First-principles data

ThAs (space group Fm-3m) | GGA-PBEsol | mass per unit volume: 9.71 g cm⁻³ | D(E_F): 0.66 per eV per atom
Y2Ti3MoO12 (space group P-1) | r²SCAN | mass per unit volume: 4.92 g cm⁻³ | decomposition energy (negative if stable): 8 meV/atom | atomisation energy per atom: 6.72 eV/atom
LaWN3 (space group R3c) | r²SCAN | ε_∞ (r2SCAN): 11.52
ScBe (space group Pm-3m) | anisotropic Eliashberg theory in PBEsol | anisotropic Eliashberg T_c: 3.5 K
sodium-doped SnSe with a dopant concentration of 10^19 cm⁻³, grown at 450 °C and anion share 1 | HSE (33% exact exchange) | acceptor ionization energy E_A: 0.00300 eV
HfZrW2N4 (space group P-3m1), 2 + 2 superlattice | GGA-PBE | theoretical band gap: 0.0 eV
Cs2CrO3 (space group C2/c) | r2SCAN+U | mass per unit volume: 5.20 g cm⁻³ | decomposition energy (negative if stable): 37 meV/atom
WMoB (space group Cmcm), (150) surface | r²SCAN | work function: 4.8 eV
UCo2BeSi (space group P4/nmm) | r²SCAN (remark: the magnetic order is undecided) | largest atomic magnetic moment: 2.01 μB | μ_0M_s: 0.07 T | spin polarization ratio at the Fermi energy (absolute value): 26 %
ordered Ta0.5Nb0.5P (space group Cm) | PET-OMat-S (machine-learned potential) | G_VRH: 112.1 GPa | Hill-averaged Young's modulus: 282.5 GPa | Poisson's ratio ν_H in the Hill approximation: 0.260
NaNO3 (space group P-1) | r²SCAN | volume: 13 Å³ per atom; vs expt.: NaNO3 (R-3c): volume = 12.69 Å³/atom (diffraction)
ordered Ta3In0.5Ga0.5 (space group Pm-3) | r²SCAN | net magnetic moment μ: 0.0 μ_B/atom
YGa2 (space group P6/mmm) | GGA-PBEsol | second-order elastic constant C13: 46.73 GPa | second-order elastic constant C33: 96.03 GPa | second-order elastic constant C44: 62.90 GPa | ħω_p (directional average): 4.891 eV | basal-plane Drude plasma energy ħω_p: 5.165 eV | ω_p ∥ c: 4.289 eV
Nd2FeAlO6 (space group P2_1/c) | HSE (remark: 4f moments left out) | net magnetic moment μ: 0.0 μ_B/atom
epsilon-HfH2, under biaxial strain of -1.6% in the (001) plane | PET-MAD-S 1.6 (machine-learned potential) (remark: doubtful: it relaxed to a cell whose proportions differ from the given one's by over 8%) | volume: 9 Å³ per atom; vs expt.: unstrained HfH2 (I4/mmm): volume = 8.79 Å³/atom (diffraction)
KMnSbCl6 (space group P312) | r²SCAN | mass per unit volume: 2.64 g cm⁻³ | decomposition energy (negative if stable): 21 meV/atom | atomisation energy per atom: 3.10 eV/atom
AgCuAl (space group P3m1) | DFT-LDA (remark: without LO-TO splitting) | ω_max(Γ): 303 cm^-1
Y6Ni2Sn (space group Immm) | r²SCAN | largest atomic magnetic moment: 0.05 μB | μ_0M_s: 0.02 T | spin polarization ratio at the Fermi energy (absolute value): 8 % | energy advantage of parallel spin alignment over the best alternative arrangement: 1 meV per magnetic atom
LiSbTeO6 (space group P312) | vdW-DF-cx | mass per unit volume: 5.27 g cm⁻³ | decomposition energy (negative if stable): -15 meV/atom
MnF3 (space group I4_1/a) | r2SCAN+U | net magnetic moment μ: 1.0 μ_B/atom
Hf4Al3 (space group P6/mmm) | r2SCAN+rVV10 | formation energy per atom: -0.4 eV/atom
Y9Ru2Cu4 (space group P-1) | r²SCAN | net magnetic moment μ: 0.0 μ_B/atom
PbMo6S8 Chevrel phase | r²SCAN (remark: the magnetic order is undecided) | largest atomic magnetic moment: 0.13 μB | μ_0M_s: 0.06 T | spin polarization ratio at the Fermi energy (absolute value): 11 % | energy advantage of parallel spin alignment over the best alternative arrangement: 1 meV per magnetic atom
diamond (C) doped with boron to 10^17.4 cm⁻³ at a growth temperature of 1100 °C | VASP (PBEsol) (remark: in holes, at the solubility limit) | base-10 logarithm of the doping limit per cm³: 18.28
HfZrSe3 (space group C2/m) | r²SCAN | width of the energy window where the principal components of Re ε differ in sign: 0.00 eV | chroma in the L*a*b* color space: 11 | CIELAB lightness: 55 | redness (a*): 11 | yellowness (b*): -3 | smallest principal plasma frequency ħω_p: 3.24 eV
Na2PtH4 (space group I4/mmm), under biaxial strain of -1% in the (001) plane | GGA-PBEsol | G_VRH: 13.64 GPa | Hill-averaged Young's modulus: 34.98 GPa | second-order elastic constant C11: 54.09 GPa | second-order elastic constant C12: 11.86 GPa | second-order elastic constant C13: 14.60 GPa
Na2CdZnF6 (space group R3) | LDA, at 0 K, by one route | P_s: 28.0 μC/cm2
Li5MgSnSb (space group R3m) | HSE | theoretical band gap: 0.3 eV
Au deposited on strained Pd(100) (ε = −2%) at 320 K with a flux of 0.3 ML/s | VASP (PBE) | activation energy for terrace diffusion: 0.552 eV | energy barrier for descending a step: 0.488 eV | log10 of the island density in cm⁻²: 12.74 | share of the seed surface remaining bare after 1 ML of growth: 7.07 % | proportion of atoms entering the seed by place exchange: 0.0 %
Cu2Ge (space group P4/nmm) | GGA-PBEsol | density of states N(E) averaged over approximately E_F ± 0.2 eV: 0.358 states/eV per atom
3R-CaSi2 | r2SCAN+rVV10 | net magnetic moment μ: 0.0 μ_B/atom
Ba2MnIn2O6 (space group I4/mmm) | PBE+U | largest local magnetic moment (spin contribution): 4.150 μB